| formula | symmetry | theory | result | experiment |
|---|---|---|---|---|
| Ca2CrTaO6 | P21/c | r2SCAN+U | calculated V(∂E_g^dir/∂V) -0.56 eV; d ln M/d ln V 0.17; bulk modulus under hydrostatic loading 185 GPa | - |
| Bi3O7As | R3m, rhombohedral | r²SCAN | calculated V(∂E_g^dir/∂V) 1.28 eV; bulk modulus under hydrostatic loading 46.2 GPa | - |
| C5H4CuN3O | Pnma | r2SCAN+rVV10 | calculated V(∂E_g^dir/∂V) -0.58 eV; bulk modulus under hydrostatic loading 20.3 GPa | - |
| cubanite (CuFe2S3) | Pnma | r²SCAN | calculated V(∂E_g^dir/∂V) 0.59 eV; d ln M/d ln V 0.39; bulk modulus under hydrostatic loading 70.0 GPa | bulk modulus = 55 GPa (orthorhombic cubanite, single crystal, 300 K, single-crystal XRD compression) |